Simulation summary

Compound & Space group & Case & experimental value & Theory & Atomic volume [Å³ per atom] \\
\hline
ordered Cd0.5Hg0.5S & I-42d, no. 122 & (100) in-plane biaxial strain of +0.5% & - & r2SCAN & 25.8 \\
NiRh4Ir2Pt2 & C2/m & - & - & r2SCAN & 13.9 \\
GaBaSi & P-6m2, no. 187 & - & - & r2SCAN & 26.7 \\
CoCa2O3 & Immm, no. 71 & - & CoCa2O3 (Cm): volume = 19.71 Å³/atom (diffraction) & PBEsol & 11.8 \\
ordered Sc0.75In0.25N & Pmmm, no. 47 & (010) in-plane biaxial strain of -1.2% & - & SCAN+rVV10 & 11.5 \\
MgRu2Ge2 & I4/mmm & - & - & MACE-MPA-0 (machine-learned potential) & 17.2 \\
Bi3(TeO6)(BO3) & P63 & - & volume = 13.97 Å³/atom (293 K, diffraction) & r2SCAN+D4 & 13.9 \\
TiV2S7 & P-1 & - & - & HSE06+D3 & 17.3 \\
CdIr7 & Fm-3m, no. 225 & - & - & HSE06 & 14.5 \\
Ti3Cu3Li5GeO12 & P-1, no. 2 & - & - & r2SCANh & 9.8 \\
Zr2Se & Cmcm & - & Zr2Se (Pnnm): volume = 19.98 Å³/atom (diffraction) & PET-MAD-S 1.6 (machine-learned potential) & 22.1 \\
GaBiY2S6 & P21/m, no. 11 & - & - & r2SCAN+rVV10 & 25.2 \\